Experimental results

When FeS (NiAs superlattice, P-62c, Z = 12, stoichiometric, 12-molecule hexagonal supercell) is measured, the unit cell volume is 362.1 Å³, or 15.09 Å³ per atom. Researchers measured CrSBr (orthorhombic FeOCl-type, Pmmn, Z = 2, 160 K, Pmnm setting, neutron powder diffraction) and found that its unit cell volume is 132.1 Å³, or 22.02 Å³ per atom. Researchers measured USnTe (P4/nmm, 6 atoms per cell, diffraction) and found that its unit cell volume is 165.7 Å³, or 27.61 Å³ per atom. Researchers measured DyBe13 (NaZn13 type, Fm-3c, 112 atoms per cell) and found that its unit cell volume is 1074 Å³, or 9.59 Å³ per atom. Researchers measured Li5Ca9B7O21F2 (P1, Z = 1, 296 K, diffraction) and found that its unit cell volume is 511.7 Å³, or 11.63 Å³ per atom. When FeGa2O4 (spinel, Fd-3m, 56 atoms per cell) is measured, the unit cell volume is 584.9 Å³, or 10.44 Å³ per atom. Researchers measured Tl2MgF4 (K2NiF4 type, I4/mmm, Z = 2) and found that its unit cell volume is 228.3 Å³, or 16.31 Å³ per atom. When ZnS (sphalerite (zinc blende), F-43m, 8 atoms per cell, ceramic, powder X-ray diffraction) is measured, the unit cell volume is 158.4 Å³, or 19.80 Å³ per atom.